Computed values

[DFT (r2SCAN)] V2CN [R-3m]: mean atomic volume = 8.8 Å^3/atom
[r²SCAN+rVV10] CsNb2Cl7 [Fdd2, #43]: mean atomic volume = 26.1 Å^3/atom
[r²SCAN+rVV10] quartz-type GeO2: mean atomic volume = 13.2 Å^3/atom [observed: volume 13.53 Å³/atom (diffraction)]
[DFT (PBEsol)] BaAuP [P6_3/mmc, #194]: mean atomic volume = 24.8 Å^3/atom
[DFT (r2SCAN)] Li3NiNCl [Imm2, #44]: mean atomic volume = 16.1 Å^3/atom
[r²SCAN+U] InVF3 [C2/m, #12]: mean atomic volume = 19.1 Å^3/atom
[PBE+D3(BJ)] GeSSe [P3m1, #156]: mean atomic volume = 20.7 Å^3/atom
[r²SCAN+rVV10] Tl2ZnS4 [I-4, #82]: mean atomic volume = 24.4 Å^3/atom
[r²SCAN+rVV10] RbC6F [P3m1, #156]: mean atomic volume = 12.9 Å^3/atom
[PET-OMat-S+D3(BJ) (machine-learned potential)] ZrPtS4 [C2/m]: mean atomic volume = 20.1 Å^3/atom
[DFT (r2SCAN)] PbCuBS3 [C2/m, #12]: mean atomic volume = 22.4 Å^3/atom
[MACE-MPA-0 (machine-learned potential)] C11b Ti2Pd, -0.75% biaxial strain in the (001) plane: mean atomic volume = 15.9 Å^3/atom [observed: unstrained Ti2Pd (I4/mmm): volume 16.00 Å³/atom (diffraction)]
[rev-vdW-DF2] HfTe3 [Cmcm, #63]: mean atomic volume = 28.1 Å^3/atom
[optB86b-vdW] BiAuTe3 [R3m, #160]: mean atomic volume = 29.2 Å^3/atom
[r²SCAN+rVV10] Nb2N [P-3m1, #164]: mean atomic volume = 13.6 Å^3/atom
[PET-MAD-S 1.6 (machine-learned potential)] MgPd3 [I4/mmm, #139]: mean atomic volume = 15.3 Å^3/atom
[rev-vdW-DF2] HPO2F2 [Cmc2_1, #36]: mean atomic volume = 17.8 Å^3/atom
[DFT (r2SCAN)] Sr2RhTaO6 [P2_1/c, #14]: mean atomic volume = 12.5 Å^3/atom
[DFT (r2SCAN)] InZrS2 [R-3m]: mean atomic volume = 24.0 Å^3/atom
[DFT (r2SCAN)] Mn6GaSn [P-6m2, #187]: mean atomic volume = 15.6 Å^3/atom
[MS2] zinc-blende BeS [F-43m], +1.5% uniaxial strain along [111]: mean atomic volume = 14.4 Å^3/atom
[DFT (r2SCAN)] WPdP8 [C2, #5]: mean atomic volume = 17.0 Å^3/atom
[r²SCAN+U] Co4Fe5Ge3O16 [Cm]: mean atomic volume = 10.7 Å^3/atom
[DFT (r2SCAN)] KNa2S [P-3m1, #164]: mean atomic volume = 33.1 Å^3/atom